DFT results

V<sub>2</sub>SnO<sub>6</sub> (space group P-31m) by harmonic phonons in HSE06 (with PBEsol+U's Born charges) => vibrational entropy at 298 K (HSE06) 139.5 J/(mol K), C<sub>V</sub> (298 K, harmonic, HSE06) 161.1 J/(mol K), first phononic band gap edge ratio ω<sub>top</sub>/ω<sub>bottom</sub> from HSE06 (1 when there is no gap) 1.01, maximum HSE06 phonon frequency at Γ (no NAC) 764 cm⁻¹, minimum phonon frequency ω<sub>min</sub> from the HSE06 hybrid functional (negative if imaginary, otherwise 0) 0 cm⁻¹, lowest HSE06 optical phonon frequency at Γ (negative if imaginary) 107 cm⁻¹
B20 RuGe by HSE06, harmonic => vibrational entropy at 298 K (HSE06) 55.8 J/(mol K), first phononic band gap edge ratio ω<sub>top</sub>/ω<sub>bottom</sub> from HSE06 (1 when there is no gap) 1, maximum HSE06 phonon frequency at Γ (no NAC) 308 cm⁻¹, minimum phonon frequency ω<sub>min</sub> from the HSE06 hybrid functional (negative if imaginary, otherwise 0) 0 cm⁻¹, lowest HSE06 optical phonon frequency at Γ (negative if imaginary) 132 cm⁻¹, HSE06 mean phonon frequency ⟨ω⟩ 205 cm⁻¹
zinc-blende BAs by harmonic phonons in HSE06 (as a correction to r2SCAN's) => vibrational entropy at 298 K (HSE06) 30.4 J/(mol K), C<sub>V</sub> (298 K, harmonic, HSE06) 33.4 J/(mol K), first phononic band gap edge ratio ω<sub>top</sub>/ω<sub>bottom</sub> from HSE06 (1 when there is no gap) 1.95, maximum HSE06 phonon frequency at Γ (no NAC) 718 cm⁻¹, minimum phonon frequency ω<sub>min</sub> from the HSE06 hybrid functional (negative if imaginary, otherwise 0) 0 cm⁻¹, lowest HSE06 optical phonon frequency at Γ (negative if imaginary) 718 cm⁻¹ [expt.: standard entropy = 31.5 J/(mol K) (298 K), heat capacity = 34.99 J/(mol K) (298 K), highest zone-centre phonon = 697.7 cm⁻¹ (zinc blende, single crystal, Raman spectroscopy)]
GaY<sub>3</sub>O<sub>6</sub> (space group Cmc2<sub>1</sub>) by harmonic phonons in HSE06 (as a correction to r2SCAN's) => vibrational entropy at 298 K (HSE06) 195 J/(mol K), C<sub>V</sub> (298 K, harmonic, HSE06) 196 J/(mol K), first phononic band gap edge ratio ω<sub>top</sub>/ω<sub>bottom</sub> from HSE06 (1 when there is no gap) 1.07, maximum HSE06 phonon frequency at Γ (no NAC) 685 cm⁻¹, minimum phonon frequency ω<sub>min</sub> from the HSE06 hybrid functional (negative if imaginary, otherwise 0) 0 cm⁻¹, lowest HSE06 optical phonon frequency at Γ (negative if imaginary) 94 cm⁻¹
α-Ga4GeO8 (space group C2/m) by harmonic phonons in HSE06 (as a correction to r2SCAN's) => vibrational entropy at 298 K (HSE06) 213 J/(mol K), C<sub>V</sub> (298 K, harmonic, HSE06) 233 J/(mol K), first phononic band gap edge ratio ω<sub>top</sub>/ω<sub>bottom</sub> from HSE06 (1 when there is no gap) 1.03, maximum HSE06 phonon frequency at Γ (no NAC) 831 cm⁻¹, minimum phonon frequency ω<sub>min</sub> from the HSE06 hybrid functional (negative if imaginary, otherwise 0) 0 cm⁻¹, lowest HSE06 optical phonon frequency at Γ (negative if imaginary) 111 cm⁻¹
VAlO<sub>4</sub> (space group P-1) by harmonic phonons in HSE06 (as a correction to r2SCAN's) => vibrational entropy at 298 K (HSE06) 88.2 J/(mol K), C<sub>V</sub> (298 K, harmonic, HSE06) 100.8 J/(mol K), first phononic band gap edge ratio ω<sub>top</sub>/ω<sub>bottom</sub> from HSE06 (1 when there is no gap) 1.03, maximum HSE06 phonon frequency at Γ (no NAC) 1090 cm⁻¹, minimum phonon frequency ω<sub>min</sub> from the HSE06 hybrid functional (negative if imaginary, otherwise 0) 0 cm⁻¹, lowest HSE06 optical phonon frequency at Γ (negative if imaginary) 104 cm⁻¹
Al<sub>8</sub>SiO<sub>14</sub> (space group Pmc2<sub>1</sub>) by harmonic phonons in HSE06 (as a correction to r2SCAN's) => vibrational entropy at 298 K (HSE06) 278 J/(mol K), C<sub>V</sub> (298 K, harmonic, HSE06) 361 J/(mol K), first phononic band gap edge ratio ω<sub>top</sub>/ω<sub>bottom</sub> from HSE06 (1 when there is no gap) 1.04, maximum HSE06 phonon frequency at Γ (no NAC) 1091 cm⁻¹, minimum phonon frequency ω<sub>min</sub> from the HSE06 hybrid functional (negative if imaginary, otherwise 0) 0 cm⁻¹, lowest HSE06 optical phonon frequency at Γ (negative if imaginary) 60 cm⁻¹
wurtz-stannite CdLi<sub>2</sub>GeO<sub>4</sub> by harmonic phonons in HSE06 (as a correction to r2SCAN's) => vibrational entropy at 298 K (HSE06) 146.4 J/(mol K), C<sub>V</sub> (298 K, harmonic, HSE06) 147.2 J/(mol K), first phononic band gap edge ratio ω<sub>top</sub>/ω<sub>bottom</sub> from HSE06 (1 when there is no gap) 1.09, maximum HSE06 phonon frequency at Γ (no NAC) 781 cm⁻¹, minimum phonon frequency ω<sub>min</sub> from the HSE06 hybrid functional (negative if imaginary, otherwise 0) 0 cm⁻¹, lowest HSE06 optical phonon frequency at Γ (negative if imaginary) 75 cm⁻¹
Cu3VTe3Se (space group R3m) by harmonic phonons in HSE06 (as a correction to r2SCAN's) => vibrational entropy at 298 K (HSE06) 304.0 J/(mol K), C<sub>V</sub> (298 K, harmonic, HSE06) 188.8 J/(mol K), first phononic band gap edge ratio ω<sub>top</sub>/ω<sub>bottom</sub> from HSE06 (1 when there is no gap) 1.05, maximum HSE06 phonon frequency at Γ (no NAC) 342 cm⁻¹, minimum phonon frequency ω<sub>min</sub> from the HSE06 hybrid functional (negative if imaginary, otherwise 0) 0 cm⁻¹, lowest HSE06 optical phonon frequency at Γ (negative if imaginary) 58 cm⁻¹